DFT-r2SCAN gives Li(H2SeO3)(HSeO3) (lithium trihydrogen selenite) (Pc) a bulk modulus K of 30 GPa.
DFT-r2SCAN predicts that Mn2AlB2 (manganese aluminum boride) (P4/mbm) has a bulk modulus K of 243 GPa.
DFT-r2SCAN predicts that Ni2MnS3 (P63/mmc) has a bulk modulus K of 101 GPa.
r²SCAN+U predicts that Al3CrO6 (R-3) has a bulk modulus K of 250 GPa.
DFT-r2SCAN gives V3In (P4/mmm) (same cell size and shape as Nb3In) a bulk modulus K of 35 GPa.
DFT-r2SCAN predicts that Ba4RhAg2 (C2/m) has a bulk modulus K of 20 GPa.
DFT-r2SCAN gives Nd2NiB10 (Pbam) a bulk modulus K of 192 GPa.
r²SCAN+rVV10 predicts that SnAs3 (R-3m) has a bulk modulus K of 48 GPa.
DFT-r2SCAN gives La2Co6Al27 (R-3m) a bulk modulus K of 93 GPa.
DFT-r2SCAN gives TaNb2Ge6 (C222) a bulk modulus K of 158 GPa.
r²SCAN+U predicts that NiFe2O4 (nickel ferrite) (Ima2) has a bulk modulus K of 187 GPa. Experiment gives NiFe2O4 (spinel, Fd-3m) a bulk modulus of 182 GPa.
DFT-r2SCAN gives Ti2Pt2InSb (I-42d) a bulk modulus K of 147 GPa.
r²SCAN+U gives 2H-barium nickelate (P63/mmc) a bulk modulus K of 99 GPa.
DFT-r2SCAN predicts that MnPd2Cu (P4/mmm) has a bulk modulus K of 156 GPa.
DFT-r2SCAN gives Lu2Te3 (lutetium(III) telluride) (Fddd) a bulk modulus K of 36 GPa.
DFT-r2SCAN predicts that CrN (Immm) has a bulk modulus K of 267 GPa. Experiment gives CrN (Pnma) a bulk modulus of 243 GPa (zero-pressure modulus from compression).
r²SCAN+U predicts that CeVSbO6 (P-31c) has a bulk modulus K of 168 GPa.
DFT-r2SCAN predicts that La2AlSn (P21/m) has a bulk modulus K of 55 GPa.
DFT-r2SCAN predicts that HfZr2N (R-3m) has a bulk modulus K of 142 GPa.
DFT-r2SCAN gives Sc3Ag3Au2 (P-62m) a bulk modulus K of 96 GPa.
DFT-r2SCAN gives IrGe2 (Fm-3m) a bulk modulus K of 157 GPa.
r²SCAN+rVV10 gives Y5Fe2Te2 (Cmcm) a bulk modulus K of 62 GPa.
DFT-r2SCAN gives erbium pyrogermanate (Er2Ge2O7) a bulk modulus K of 156 GPa.
DFT-PBEsol gives KTl2TaSe4 (I-42m) a bulk modulus K of 21 GPa.